Simulation summary

We ran SCAN+rVV10 on ZnZr [P4/nmm, No. 129] and found that its density of states within about 0.2 eV of the Fermi level is 0.655 states/eV per atom and its mean Fermi velocity is 3.881 10⁵ m/s.

We ran optB88-vdW+SOC on MnGe [P6/mmm] (on the lattice of MnSn) and found that its density of states within about 0.2 eV of the Fermi level is 0.560 states/eV per atom, its largest spin moment on one atom is 2.512 μB and its largest orbital moment on one atom, in size is 0.030 μB. As measured, MnGe (P213) has an ordered moment of 1.81 μB (for Mn, in a model of a helix of constant moment, at 1.8 K, by neutron diffraction, on a powder).

When BaAu₂GaGe [I4̄m2, No. 119] is calculated with GGA-PBEsol, the density of states within about 0.2 eV of the Fermi level is 0.464 states/eV per atom.

We ran GGA-PBEsol on the W₆Mo (001) surface [I4/mmm, No. 139] (11.0 Å thick) and found that its density of states within about 0.2 eV of the Fermi level is 0.826 states/eV per atom.

When YNiAl [P-62m] is calculated with HSE, the density of states within about 0.2 eV of the Fermi level is 0.614 states/eV per atom.

When the NaAlSi (100) surface [P4/nmm, No. 129] (6.2 Å thick) is calculated with DFT-LDA, the density of states within about 0.2 eV of the Fermi level is 0.332 states/eV per atom.

When silver indium ditelluride [P3m1, No. 156] ((0001) in-plane biaxial strain of +1.6%) is calculated with GGA-PBEsol, the density of states within about 0.2 eV of the Fermi level is 0.171 states/eV per atom, the mean Fermi velocity is 2.892 10⁵ m/s, the energy relative to the unstrained cell is 4.172 meV/atom and the mean in-plane stress, positive in tension is 1.234 GPa.

We ran r2SCAN+rVV10 on FePt₂In [P4/mmm, No. 123] (remark: not the ground state) and found that its density of states within about 0.2 eV of the Fermi level is 0.663 states/eV per atom, its mean Fermi velocity is 4.174 10⁵ m/s, its spin polarisation near the Fermi level is -60.33 % and its largest spin moment on one atom is 3.368 μB.

When Er₂SbO₂ [I4/mmm, No. 139] (cell parameters taken from La₂SbO₂) is calculated with LDA+U, the density of states within about 0.2 eV of the Fermi level is 1.981 states/eV per atom, the spin polarisation near the Fermi level is -83.87 % and the largest spin moment on one atom is 2.619 μB.

When Sc2B [P-3m1] (on the lattice of Sc2C) is calculated with optPBE-vdW, the density of states within about 0.2 eV of the Fermi level is 1.489 states/eV per atom and the mean Fermi velocity is 2.033 10⁵ m/s.

When D1a WNi₄ (uniaxial strain ∥ [110]: +2.4%) is calculated with GGA-PBEsol, the density of states within about 0.2 eV of the Fermi level is 0.901 states/eV per atom, the energy relative to the unstrained cell is 4.600 meV/atom and the uniaxial stress, positive in tension is 5.639 GPa.

When Zr₂N₂Te [P6₃/mmc, No. 194] ((0001) in-plane biaxial strain of -2%) is calculated with GGA-PBEsol, the density of states within about 0.2 eV of the Fermi level is 0.123 states/eV per atom, the energy relative to the unstrained cell is 13.23 meV/atom and the mean in-plane stress, positive in tension is -6.785 GPa.

We ran DFT-LDA on La₂Rh [R3̄m, No. 166] ((0001) in-plane biaxial strain of -1.6%) (remark: doubtful: it relaxed to a cell whose proportions differ from the given one's by over 8%) and found that its density of states within about 0.2 eV of the Fermi level is 0.982 states/eV per atom, its mean Fermi velocity is 4.040 10⁵ m/s, its energy relative to the unstrained cell is 2.570 meV/atom and its mean in-plane stress, positive in tension is -0.871 GPa.

When Cd2Fe3Si [R-3m] (+2.4% biaxial strain in the (0001) plane, other dimensions held) is calculated with mBEEF, the density of states within about 0.2 eV of the Fermi level is 0.459 states/eV per atom, the spin polarisation near the Fermi level is -32.39 %, the largest spin moment on one atom is 2.646 μB and the mean in-plane stress, positive in tension is 5.505 GPa.

When Al4NPSb2 [Pm] is calculated with GGA-PBEsol, the density of states within about 0.2 eV of the Fermi level is 0.152 states/eV per atom.

When potassium peroxodicarbonate [R3̄c, No. 167] is calculated with GGA-PBEsol (remark: doubtful: the average over energy may be far from the value at the Fermi level itself, and can even change the other way), the density of states within about 0.2 eV of the Fermi level is 1.079 states/eV per atom.

When CeCoGe₃ [I4mm, No. 107] (uniaxial strain ∥ [100]: -0.5%) is calculated with GGA-PBEsol, the density of states within about 0.2 eV of the Fermi level is 1.291 states/eV per atom, the energy relative to the unstrained cell is 0.239 meV/atom and the uniaxial stress, positive in tension is -0.811 GPa.

We ran OFR2 on tetragonal VIr (+1% biaxial (100) strain at constant perpendicular cell length) and found that its density of states within about 0.2 eV of the Fermi level is 1.103 states/eV per atom, its mean Fermi velocity is 4.370 10⁵ m/s, its energy relative to the unstrained cell is 5.491 meV/atom and its mean in-plane stress, positive in tension is 6.761 GPa.

We ran N12 on the Ir₅Pt (110) surface [P4/mmm, No. 123] (5.8 Å thick) and found that its density of states within about 0.2 eV of the Fermi level is 1.412 states/eV per atom.

When IrGe [P6₃/mmc, No. 194] is calculated with LAK, the density of states within about 0.2 eV of the Fermi level is 0.346 states/eV per atom and the mean Fermi velocity is 8.743 10⁵ m/s.

We ran r2SCAN-L on ordered Ta₂In₀.₅Ga₀.₅ [C2/m, No. 12] ((001) in-plane biaxial strain of +2%) and found that its density of states within about 0.2 eV of the Fermi level is 0.832 states/eV per atom.

When Ti3Pt [Pm-3n] (+1.5% shear strain between [001] and [110]) is calculated with r²SCAN, the density of states within about 0.2 eV of the Fermi level is 1.178 states/eV per atom, the energy relative to the unstrained cell is 0.492 meV/atom and the shear stress is 0.741 GPa.

When BaZn2Al [R-3m] is calculated with GGA-PBEsol, the density of states within about 0.2 eV of the Fermi level is 0.649 states/eV per atom, the mean Fermi velocity is 4.966 10⁵ m/s, the shear modulus (Hill average) is 21.86 GPa, the Young's modulus (Hill average) is 56.35 GPa, the elastic constant C11 is 91.70 GPa and the elastic constant C12 is 33.83 GPa.

We ran GGA-PBEsol on ScPtAg₂ [P4/mmm, No. 123] and found that its density of states within about 0.2 eV of the Fermi level is 0.656 states/eV per atom, its mean Fermi velocity is 4.445 10⁵ m/s, its shear modulus (Hill average) is 28.10 GPa, its Young's modulus (Hill average) is 78.83 GPa, its elastic constant C11 is 174.8 GPa and its elastic constant C12 is 139.4 GPa.

When MgPtNiZn [I-4m2] is calculated with rSCAN, the density of states within about 0.2 eV of the Fermi level is 0.277 states/eV per atom and the mean Fermi velocity is 8.486 10⁵ m/s.

We ran revTPSS on VCrB₂ [Amm2, No. 38] ((001) in-plane biaxial strain of +2.25%) and found that its density of states within about 0.2 eV of the Fermi level is 0.579 states/eV per atom and its mean Fermi velocity is 3.387 10⁵ m/s.

When MgPdCuGe [F4̄3m, No. 216] is calculated with r²SCAN, the density of states within about 0.2 eV of the Fermi level is 0.269 states/eV per atom and the mean Fermi velocity is 9.560 10⁵ m/s.

When Sc₂Te [P6₃mc, No. 186] is calculated with HSE, the density of states within about 0.2 eV of the Fermi level is 0.911 states/eV per atom.

When BaZn₂Bi₂ [P3̄m1, No. 164] is calculated with HSE12s, the density of states within about 0.2 eV of the Fermi level is 0.041 states/eV per atom.

When ordered TiP₀.₅Sb₀.₅ [P6₃/mmc, No. 194] (uniaxial strain ∥ [112̄0]: +2%) is calculated with LAK, the density of states within about 0.2 eV of the Fermi level is 0.372 states/eV per atom, the energy relative to the unstrained cell is 3.500 meV/atom and the uniaxial stress, positive in tension is 2.856 GPa.

When ordered SbGaSe₁.₅Te₁.₅ [P2/m, No. 10] (strained +5.4% in shear between [010] and [100]) is calculated with HSE06+D3(BJ), the density of states within about 0.2 eV of the Fermi level is 0.278 states/eV per atom.

When IrB [P4/nmm] is calculated with optB88-vdW, the density of states within about 0.2 eV of the Fermi level is 0.333 states/eV per atom and the mean Fermi velocity is 5.185 10⁵ m/s.